compound	space group	case	theory	V/N [A^3/atom]	experiment
Sr₃Sc₄O₉	R3, No. 146	-	r²SCAN	13.7	-
Y2ZnAl	P4/mmm	-	r²SCAN	23.0	-
TaAsP	P2/c, No. 13	+0.8% uniaxial strain along [010]	PBEsol	16.7	-
Cu₃InGa₂Te₆	Cm, No. 8	-	r²SCAN	28.4	-
LaCuO3	Pm-3m	-	WC	11.2	LaCuO3 (P4/mmm): volume 11.59 Å³/atom (diffraction)
Sr₂ScGaO₅	Cmc2₁, No. 36	-	r²SCAN	13.6	-
Ga₁₂SbP₁₁	Cm, No. 8	-	r²SCAN+rVV10	20.7	-
KInMo₂O₈	P3̄m1, No. 164	-	r²SCAN	17.7	KInMo2O8 (Pnma): volume 15.81 Å³/atom (diffraction)
LiSnBr3	R3c	-	r²SCAN	30.3	-
FeNiAs6	C2/m	-	r²SCAN	17.5	-
Ti₃Co₂Si₃	Cmcm, No. 63	-	PET-OMat-S (machine-learned potential)	13.6	-
SrHfNi10	Pmmm	-	r²SCAN	13.2	-